{"compound": "Cs2VO3", "space_group": "Cmcm", "method": "r2SCAN+U", "remark": "the magnetic order is undecided", "net spin moment [Bohr magnetons per atom]": 0.17}
{"compound": "LiO3Br", "space_group": "R3m", "method": "GGA-PBEsol", "softest optical mode frequency at q = 0 (negative if unstable) [cm^-1]": -26.93, "ε∞ (isotropic average)": 2.897, "zero-frequency electronic refractive index (directional average)": 1.702, "linear birefringence (e-ray index minus o-ray index)": -0.122}
{"compound": "PbHg2I6", "space_group": "P1", "method": "a switching path", "intrinsic coercive field [MV/cm]": 7.3}
{"compound": "NaAlO2", "space_group": "I-42d", "method": "r²SCAN", "total (electronic + ionic) dielectric constant": 6.5}
{"compound": "Na2CdPb", "space_group": "Cmcm", "method": "r²SCAN", "ρ [g/cc]": 5.23, "energy relative to the most stable decomposition products [meV per atom]": 21, "cohesive energy Ec [eV atom⁻¹]": 1.73, "N(EF) [per eV per atom]": 0.181}
{"compound": "HgIn2Se2", "space_group": "P63/mmc", "method": "r2SCAN+rVV10", "ρ [g/cc]": 6.38, "cohesive energy Ec [eV atom⁻¹]": 2.76}
{"compound": "Na2Mg2OS2", "space_group": "I4/mmm", "method": "r2SCAN+rVV10", "energy relative to the most stable decomposition products [meV per atom]": 37}
{"compound": "BaMnO2", "space_group": "Cmcm", "method": "r2SCAN+rVV10", "theoretical band-gap energy [eV]": 0.00}
{"compound": "LiNiSb2", "space_group": "P-3m1", "method": "r²SCAN", "net spin moment [Bohr magnetons per atom]": 0.00}
{"compound": "NaLaTc2O6", "space_group": "R-3", "method": "r2SCAN+rVV10", "formation enthalpy [eV atom⁻¹]": -2.35}
{"compound": "Nb4SnB2S", "space_group": "P-6m2", "method": "r2SCAN, fully quasi-harmonic", "r2SCAN full-QHA average linear CTE at room temperature [ppm/K]": 7.0}
{"compound": "AuPd2In", "space_group": "P-3m1", "method": "GGA-PBEsol", "softest optical mode frequency at q = 0 (negative if unstable) [cm^-1]": 67.06, "ρph(300 K) in the ab plane [micro-ohm cm]": 8.873, "phonon contribution to the c-axis resistivity at room temperature [micro-ohm cm]": 8.411, "λep": 0.256, "electron MFP at room temperature [nm]": 14.81}
{"compound": "magnesite (MgCO3)", "space_group": "R-3c", "system": "+1.6% biaxial strain in the (10-10) plane", "method": "RPBE", "theoretical minimum direct band gap [eV]": 5.748}
{"compound": "AlB2-type MoB2", "measured": "volume 8.36 Å³/atom (diffraction)", "method": "GGA-PBEsol", "atomic volume [Å³ per atom]": 8.6}
{"compound": "LiAlS2", "space_group": "P2/m", "method": "r²SCAN", "theoretical smallest direct gap [eV]": 3.28}
{"compound": "zinc-blende InP", "space_group": "F-43m", "system": "-1.5% uniaxial strain along [111], other dimensions held", "method": "GGA-PBEsol", "average nearest-neighbor distance [Å]": 2.524, "shortest center-to-vertex distance in the P coordination polyhedron [Å]": 2.524, "longest P–neighbour distance in the first coordination sphere [Å]": 2.533}
{"compound": "Cs2CrCl6", "space_group": "Fm-3m", "method": "r2SCAN+rVV10", "remark": "the magnetic order is undecided", "net spin moment [Bohr magnetons per atom]": 0.00}
{"compound": "InGaN2", "space_group": "P-4m2", "system": "+2% biaxial strain in the (110) plane", "method": "GGA-PBEsol", "bulk modulus K [GPa]": 147}
{"compound": "KAg3ZrTe4", "space_group": "P-43m", "method": "r2SCAN+rVV10", "ρ [g/cc]": 5.09, "energy relative to the most stable decomposition products [meV per atom]": 100, "cohesive energy Ec [eV atom⁻¹]": 3.49}
{"compound": "Rb2TeSe4", "space_group": "C2/m", "method": "r²SCAN", "high-frequency dielectric constant": 7.13}
{"compound": "Sillén X1 phase BaBiO2Br", "method": "r2SCANh", "formation enthalpy [eV atom⁻¹]": -2.14}
{"compound": "Pd4In2S", "space_group": "P4/mmm", "method": "r²SCAN", "formation enthalpy [eV atom⁻¹]": -0.34}
{"compound": "TiMo3", "space_group": "P4/mmm", "method": "EAM (force field)", "softest optical mode frequency at q = 0 (negative if unstable) [cm^-1]": 152.3}
{"compound": "PbHfF6", "space_group": "Cmme", "method": "r²SCAN", "high-frequency dielectric constant": 2.84, "frequency of the lowest-lying optic mode at the zone centre [cm^-1]": -34, "top of the phonon spectrum at Γ with the LO–TO correction applied [cm^-1]": 571}